r²SCAN+SOC predicts that holes in chalcopyrite ZnGeSb$_{2}$ (remark: The undoped crystal's own electrons and holes change the coefficient by 10 μV/K or more up to 10¹⁸ per cm³ at 300 K, up to 10¹⁹ at 600 K and up to 10²⁰ at 900 K, and the second set's often at heavier doping and lower temperature too. Those values, of which some even have their sign reversed, hang on the gap, and on giving electrons and holes the same relaxation time. r2SCAN usually makes a gap too narrow. HSE06 gives these bands a gap of 0.47 eV) has a Seebeck coefficient (1e+18 cm⁻³ doping, 300 K) of 170 μV K⁻¹, a Seebeck coefficient (1e+19 cm⁻³ doping, 300 K) of 179 μV K⁻¹ and a Seebeck coefficient (1e+20 cm⁻³ doping, 300 K) of 62 μV K⁻¹.
r²SCAN+rVV10 predicts that amorphous Zr–Ti–O (21.3 at.% Zr, 12 at.% Ti and 66.7 at.% O) (remark: a learned potential made the glass) has an electronic dielectric constant ε$_{el}$ of 5.04 and a static dielectric constant ε$_{0}$ of 26.4.
r²SCANh gives α-aluminium oxide a θ$_{Debye}$ of 1052 K. As measured, Al2O3 (R-3c) has a Debye temperature of 1026 K (from elastic constants, from Voigt-Reuss-Hill speeds of measured elastic constants).
r²SCAN+U gives NbFeLi$_{4}$O$_{6}$ (C2) a ⟨q$_{Bader}$⟩(Li) of 0.90 e, a ⟨q$_{Bader}$⟩(Fe) of 1.88 e, a ⟨q$_{Bader}$⟩(Nb) of 2.82 e and a ⟨q$_{Bader}$⟩(O) of -1.39 e.
r²SCAN+SOC predicts that VTl$_{2}$RbI$_{6}$ (R3) has a m$_{L}$(V) with spins along the c direction of 0.047 μB and a vanadium orbital moment m$_{orb}$ for S ∥ a of -0.035 μB.
HSE06+D3 gives a two-dimensional crystal of AlCl3 (#148) (thickness 1 layer) an energy of cleavage of 0.14 J m-2.
r2SCAN gives the (11-1) surface of KAgTa2Si4O14 (Pc) (remark: may be polar) a γ$_{surf}$ of 1.22 J m-2.
HISS gives Ag6Ge2O7 (P21) (-1% uniaxial strain along [001]) a computed energy band gap of 1.96 eV.
HSE06 predicts that Magnéli phase V$_{9}$O$_{17}$ has an ε$_{∞}$ of 7.82, a n of 2.80, an optical birefringence of 0.408, a below-gap reflectance of 0.224 and an electronic dipole polarizability of 43.2 Å³ per formula unit.
r²SCAN+rVV10 shifted to the HSE06 gap predicts that C$_{2}$H$_{6}$CuISe (P2$_{1}$/c) has a long-wavelength index of refraction of 1.94, an ε$_{∞}$ of 3.76, an index of refraction at 589 nm of 2.00, an optical birefringence (λ → ∞) of 0.036, a 589 nm birefringence of 0.038 and a V$_{d}$ of 23.
r2SCAN gives Sc4TiO4 (I4/m) (on the lattice of Sc4TiN4) a N(E) within ~0.2 eV of E$_{F}$ of 0.641 states/eV per atom.
r²SCAN+rVV10 gives a CoSi (110)/SrO (100) stack (remark: this method failed a lab check: work of separation) a work of separation of 1.08 J m-2.
r²SCAN+rVV10 gives Bi$_{17}$IrMg$_{18}$CaNa$_{17}$ (P4mm) (remark: the magnetic order is undecided) a net spin moment of 0.02 Bohr magnetons per atom.
r2SCAN predicts that TaRuAs (P-6m2) has a R(450 nm) of 59 %, a R(550 nm) of 56 %, a R(633 nm) of 52 % and a R(650 nm) of 54 %.
r2SCAN predicts that the 99Ru Mössbauer spectrum of Ta4VRu3 (P4/mmm) has an average Mössbauer isomer shift (IS) referenced to ruthenium metal of 0.03 mm/s.
r2SCAN predicts that Sc4CTe2Se (P2/m) has a mean interband ε″ (800–2500 nm) of 12.
r2SCAN predicts that AlMgYCa (P4mm) has an average Bader volume per Ca atom of 16.3 Å^3, an average Bader volume per Y atom of 20.8 Å^3, an average Bader volume per Mg atom of 32.1 Å^3 and an average Bader volume per Al atom of 37.8 Å^3.
PET-OMat-S (machine-learned potential) predicts that Pt$_{3}$Ta$_{4}$ (P6/mmm) has a formation enthalpy of -0.51 eV/atom.
vdW-DF predicts that AgRh$_{2}$La$_{2}$ (P2/m) ((001) in-plane biaxial strain of +1.2%) has a N(E) within ~0.2 eV of E$_{F}$ of 0.589 states/eV per atom.
HSE06 gives Cs3LiCr2Br9 (P-3m1) a size of the largest magnetic moment inside any chromium atomic sphere of 3.29 μB.
PBEsol gives dihafnium nitride (Hf$_{2}$N) (Pnnm) a N(E) within ~0.2 eV of E$_{F}$ of 0.427 states/eV per atom, a polarization-averaged intraband plasma energy of 3.950 eV and a direction-averaged ρλ of 15.31 10⁻¹⁶ Ω m².
r²SCAN+rVV10 gives Ag$_{2}$TeO$_{2}$ (P2$_{1}$) a ρ of 7.87 g/cm³, an energy above the convex hull of competing phases of 54 meV/atom, a cohesive energy (E$_{coh}$) of 3.53 eV/atom and a density of states at the Fermi energy of 0.13 per eV per atom.
r2SCAN predicts that Rb2CrO4 (Pnma) has a hydrostatic pressure coefficient of the energy gap of 6.5 meV/GPa, a computed volumetric deformation potential of the energy gap of -0.18 eV, a computed rate of change of the minimum vertical gap with the natural logarithm of volume of -0.18 eV and a K of 28.0 GPa.
r2SCAN predicts that Cd3Al2Se6 (R3) has a V/N of 27.7 A^3/atom.
r²SCAN+rVV10 predicts that bilayer CrCl3 (remark: this method failed a lab check: normal stiffness) has a k$_{n}$ of 48.0 GPa/nm.
r2SCAN gives V2W (Fd-3m) a formation enthalpy of -0.05 eV/atom.
r2SCAN predicts that Ga$_{2}$In$_{6}$PdO$_{8}$ (Fm$\bar{3}$m) has a palladium electric field gradient (V$_{zz}$) of 0.00 ×10²¹ V/m², an indium electric field gradient (V$_{zz}$) of -13.5 ×10²¹ V/m², a η$_{Q}$(In) of 0.00, an unsigned quadrupole coupling constant (QCC) of In of 253 MHz, an In NQR frequency ν$_{NQR}$ (highest line) of 42.1 MHz and a gallium electric field gradient (V$_{zz}$) of 0.00 ×10²¹ V/m².
HSE06 gives Na$_{2}$KGd$_{3}$S$_{6}$ (C2/m) a V/N of 24.6 A^3/atom.
r2SCAN gives Al$_{5}$Ti$_{4}$ (I4/mmm) a shortest Al–Al distance of 2.75 Å and a minimum titanium–aluminum bond distance d$_{min}$ of 2.75 Å.
r²SCAN+SOC gives electrons in the conduction band of magnesium orthosilicate (Mg$_{2}$SiO$_{4}$) (P$\bar{3}$m1) a Seebeck coefficient (1e+18 cm⁻³ doping, 900 K) of -526 μV K⁻¹, a Seebeck coefficient (1e+19 cm⁻³ doping, 900 K) of -330 μV K⁻¹ and a Seebeck coefficient (1e+20 cm⁻³ doping, 900 K) of -150 μV K⁻¹.
HSE06 predicts that Fe4(PO4)3 (C2/c) has a size of the largest magnetic moment inside any iron atomic sphere of 3.79 μB.
PBEsol gives K$_{2}$H$_{2}$Te (C2/c) a lowest optical phonon frequency at Γ (imaginary shown as negative) of -85.58 cm^-1, an average high-frequency dielectric constant of 3.657 and a direction-averaged n(0) of 1.912.